First-principles data

1. monolayer MoSe2 on Ta(111): r2SCAN+rVV10 unrelaxed work of separation W<sub>sep</sub> 1.87 J/m², interlayer distance 2.04 Å, work function Φ of the contact 3.71 eV, vacuum-level shift ΔE<sub>vac</sub> upon sheet adsorption 0.746 eV
2. a-O-Ti (33.3 at.% Ti, balance O), titanium-site bismuth (Bi<sub>Ti</sub>), site-averaged: HSE06 (remark: this method missed its lab check; a learned potential made the glass) vertical defect level above E<sub>v</sub>, charge state +1 to 0 3.42 eV, vertical charge transition level below the CBM, charge +1 to 0 0.82 eV, vertical defect level above E<sub>v</sub>, charge state 0 to +1 0.99 eV, vertical charge transition level below the CBM, charge 0 to +1 3.25 eV, vertical defect level above E<sub>v</sub>, charge state 0 to -1 2.77 eV, vertical charge transition level below the CBM, charge 0 to -1 1.47 eV
3. cubic Sc<sub>6</sub>Ga<sub>2</sub>N (space group No. 225): r2SCAN atomic volume 18.8 Å3/atom
4. NaZnMoF6 (space group P-31c): HSE06 magnitude of the largest Mo magnetic moment within atomic spheres 1.76 μB
5. hexagonal Bi<sub>2</sub>Nb<sub>3</sub>Se<sub>6</sub> (space group No. 193): r2SCAN+rVV10 absolute value of the nuclear quadrupole coupling constant of niobium 43.4 MHz, highest nuclear quadrupole resonance frequency of niobium 7.20 MHz
6. hexagonal CuAlSi (space group No. 194): r2SCAN volumetric mass density 4.73 g/cm3, E<sub>compound</sub> − E<sub>competing</sub> phases 381 meV per atom, E<sub>coh</sub> per atom 3.83 eV per atom, DOS at the Fermi level 0.41 per eV per atom
7. pyrite-type PdS<sub>2</sub> (space group No. 205), P = 4 GPa: r2SCAN atomic volume 16.7 Å3/atom [experiment: PdS2 (Pbca) at ambient pressure: volume 18.99 Å³/atom (diffraction)]
8. orthorhombic Ga<sub>2</sub>S<sub>3</sub> (space group No. 44), sulfur-site fluorine (F<sub>S</sub>), crystallographic site 2a located at 0, 0, 0.24: DD-RSH-CAM charge-state transition level (-1/+1) referenced to the VBM 2.07 eV, charge-state transition level (-1/+1) under the CBM 1.08 eV, charge-state transition level (-3/-1) referenced to the VBM 2.97 eV, charge-state transition level (-3/-1) under the CBM 0.18 eV
9. rhombohedral RbIrSe<sub>2</sub> (space group No. 166): r2SCAN softest optical mode frequency at q = 0 (negative if unstable) 72.03 cm⁻¹, lattice thermal conductivity at 300 K, averaged over x, y and z 6.591 W/(m K), lattice thermal conductivity κ<sub>⊥</sub> (normal to c) at 300 K 8.655 W/(m K), κ<sub>l</sub>,avg (300 K, no isotope scattering) 6.777 W/(m K)
10. Cu2HgO4 (space group I41/a), Ag substituting for Hg, 1 in 4: vdW-DF M<sub>tot</sub> per cell 1 μB, maximum atom-resolved spin moment 0.228 μB
11. monoclinic Hg<sub>3</sub>VTe<sub>2</sub>F<sub>6</sub> (space group No. 12): HSE06 magnitude of the largest V magnetic moment within atomic spheres 0.79 μB
12. KCdRuCl6 (space group P312): r2SCAN+rVV10 shifted to the HSE06 gap n<sub>∞</sub> 1.83, high-frequency relative permittivity 3.36, n at 589 nm 1.96, birefringence in the long-wavelength limit 0.086, Δn at 589 nm 0.278, lowest photon energy with direct absorption coefficient α<sub>dir</sub> ≥ 1 μm⁻¹ 2.19 eV
13. YBi2TaO7 (space group Imma): r2SCAN shifted to the HSE06 gap + spin-orbit coupling n<sub>∞</sub> 2.41, high-frequency relative permittivity 5.79, n at 589 nm 2.55, birefringence in the long-wavelength limit 0.075, Δn at 589 nm 0.081, Abbe no. 12
14. orthorhombic ordered BaTe<sub>0.8</sub>Se<sub>0.2</sub> (space group No. 71): GW (G₀W₀@r2SCAN) calculated energy band gap 2.96 eV
15. cubic lanthanum antimonide (100)/tetragonal NbGa<sub>3</sub>(101) junction: r2SCAN+rVV10 work of separation 1.76 J/m², minimum interfacial distance 2.56 Å, contact potential V<sub>c</sub> -0.595 eV
16. trigonal SrMgNiF<sub>6</sub> (space group No. 163): r2SCAN+U Ni magnetic moment 1.75 μB, F magnetic moment 0.03 μB
17. rhombohedral KNCO (space group No. 160): RPA@r2SCAN E<sub>form</sub> -1.05 eV per atom
18. monoclinic Zn<sub>2</sub>Al<sub>2</sub>Se<sub>5</sub> (space group No. 4), selenium-site arsenic (As<sub>Se</sub>): the study of a defect in DD-RSH-CAM (with r2SCAN's lattice and size correction) donor ionisation energy E<sub>C</sub> − E<sub>D</sub> calculated with DD-RSH-CAM 2.74 eV, defect acceptor ionization energy E<sub>A</sub> − E<sub>V</sub> from DD-RSH-CAM 0.98 eV, depth of the deepest CTL from the closest band edge (DD-RSH-CAM functional) 0.98 eV
19. monoclinic AgVAsO<sub>6</sub> (space group No. 15): r2SCAN shifted to the HSE06 gap n<sub>∞</sub> 2.77, high-frequency relative permittivity 7.67, n at 589 nm 5.19, birefringence in the long-wavelength limit 0.440, Δn at 589 nm 3.967, lowest photon energy with direct absorption coefficient α<sub>dir</sub> ≥ 1 μm⁻¹ 1.89 eV
20. monoclinic Pd<sub>8</sub>TeSe<sub>2</sub> (space group No. 12): r2SCAN ε′(633 nm) -3.2, ε<sub>2</sub> at 633 nm 17
21. hexagonal BaMg<sub>3</sub>Zn<sub>2</sub> (space group No. 191): r2SCAN electric field gradient V<sub>zz</sub> at Zn 3.78 ×10²¹ V/m², EFG asymmetry parameter η at the Zn site 0.94, absolute value of the nuclear quadrupole coupling constant of zinc 11.2 MHz, highest nuclear quadrupole resonance frequency of zinc 2.98 MHz
22. monoclinic CaSb<sub>2</sub>F<sub>12</sub> (space group No. 5): r2SCAN+rVV10 calculated energy band gap 5.71 eV
23. (111)-oriented monoclinic Cs<sub>3</sub>TiCl<sub>6</sub> surface (space group No. 15), outermost layer Cs, subsurface Cs and Cl: r2SCAN+U+rVV10 calculated E<sub>g</sub>,surf 1.69 eV
24. rhombohedral TaMoN (space group No. 160): MACE-MPA-0 (machine-learned potential) (remark: without LO-TO splitting) maximum zone-center phonon frequency (no LO-TO splitting) 457 cm⁻¹
25. orthorhombic YTi<sub>2</sub>O<sub>5</sub> (space group No. 59): r2SCAN+U volumetric mass density 4.32 g/cm3
26. monoclinic Na<sub>2</sub>ZnSiO<sub>4</sub> (space group No. 7): r2SCAN high-frequency relative permittivity 2.64, lowest Γ-point optical vibrational wavenumber 100 cm⁻¹, ω<sub>max</sub>(Γ) with LO–TO splitting 988 cm⁻¹, frequency of the softest polar mode 194 cm⁻¹, static birefringence 0.24
27. rhombohedral FrUBr<sub>6</sub> (space group No. 166): HSE06 magnitude of the largest U magnetic moment within atomic spheres 1.16 μB
28. tetragonal TiIr<sub>4</sub>Zn<sub>2</sub>Ga (space group No. 123): r2SCAN calculated E<sub>g</sub>^SOC 0.00 eV
29. HgAl2Te4 (space group I-4): r2SCAN+rVV10 energy above the convex hull 0.0 meV per atom, E<sub>coh</sub> per atom 3.06 eV per atom, volumetric mass density 5.65 g/cm3, E<sub>form</sub> (SOC) -0.453 eV per atom [experiment: density 5.81 g/cm³ (defect chalcopyrite (uncertain))]
30. hexagonal Sm<sub>3</sub>NiGaS<sub>7</sub> (space group No. 173), T = 300 K: r2SCAN heat-carrier mean free path (median) 31 nm, median v<sub>g</sub> (heat carriers) 2.2 km/s, median relaxation time τ of the heat carriers 14 ps
31. orthorhombic ZnCrO<sub>4</sub> (space group No. 63): r2SCAN mean on-site interatomic force constant (IFC) for Zn 123 N/m, mean on-site interatomic force constant (IFC) for Cr 974 N/m, mean on-site interatomic force constant (IFC) for O 268 N/m
32. tetragonal Fe<sub>5</sub>SiB<sub>2</sub> (space group No. 140): r2SCAN total magnetic moment per atom 1.41 μB/atom [experiment: saturation moment per atom 1.133 μB (tetragonal Cr5B3 type, ceramic, 5 K, SQUID magnetometry)]